Calculated properties

ScZrRhPd (F-43m) by r²SCAN => computed band gap 0.00 eV
Cd₂PdCl₆ (C2/c) by r2SCAN+rVV10 => Vzz(Cd) 10.0 ×10²¹ V/m², EFG asymmetry parameter η at the Cd site 0.82
Ta₃W₆NbNi₂ (Immm) by HSE => heat of formation 0.12 eV atom⁻¹
TaNbC₂ (P-1) by TM => density of states within about 0.4 eV of the Fermi energy 0.340 states/eV per atom
Y4Al2O9 (P21/c), N on O's site, site 4e at 0.11 0.74 0.54 by r2SCAN with HSE06 band edges => number of singly occupied orbitals in the +3 charge state 0.00, number of singly occupied orbitals in the +2 charge state 1, number of singly occupied orbitals in the +1 charge state 0.00, number of singly occupied orbitals in the 0 charge state 1, number of singly occupied orbitals in the -1 charge state 0.00
Mn₃Fe (Immm) by r²SCAN => shortest Mn–Fe bond length 2.54 angstrom
indium mononitride, +2.25% shear, axes [1-100] and [11-20] by HSE => computed band gap 0.68 eV [lab value: unstrained InN (P63mc): band gap = 0.7 eV (300 K, direct)]
MgCdTe₂ (R3m), Cr_Mg by r2SCAN+rVV10 with HSE06 band edges => donor level (+1/0) above Ev 0.51 eV, donor level (+1/0) below Ec 1.71 eV, acceptor level (0/−1) above Ev 1.59 eV, acceptor level (0/−1) below Ec 0.63 eV
CaLa₂Bi₂ (P4/mbm) by r2SCAN+rVV10 => shortest La–Bi bond length 3.28 angstrom, shortest Ca–Bi bond length 3.29 angstrom
Zr(10-10)/RbLuS₂(0001) interface by r2SCAN+rVV10 with HSE06 band edges (remark: this method failed a lab check: a barrier's change between two metals on one substrate) => n-SBH 2.97 eV, p-SBH 0.263 eV
ZrSe2 (R-3m) by rVV10 => computed Eg (direct) 1.041 eV [lab value: ZrSe2 (P-3m1): smallest direct gap = 1.61 eV]
ScZnIn2 (Cmcm), (001) surface, 5.0 Å film by r²SCAN => computed band gap 0.00 eV
Li₃Pd(221) (Fm-3m) by r²SCAN (remark: perhaps lowered by a distortion) => specific surface energy 0.67 J/m²
La₃Ga₂ (P4/mbm) by r²SCAN => CIELAB lightness L* 79, redness (a*) 0.00, colour coordinate b* 1, chroma in the CIE L*a*b* colour space 1
RbGdZnS₃ (Cmcm) by r2SCAN+rVV10 => electron effective mass for density of states calculations 1.6 m0, NC (300 K) 5.2e+19 cm^-3, ΔE to next CB (same spin) 0.02 eV, mh 1.0 m0, density-of-states mass md* for holes 1.8 m0, effective DOS Nv (T = 300 K) 6.2e+19 cm^-3
BaSr₃Sn₂ (Pmc2₁), electrons by HSE06 + spin-orbit coupling => peak relaxation-time-normalized power factor at room temperature with S at least 100 μV K⁻¹ in absolute value 2.5 ×10¹⁰ W/(m K² s), peak relaxation-time-normalized power factor at 600 K with S at least 100 μV K⁻¹ in absolute value 12 ×10¹⁰ W/(m K² s)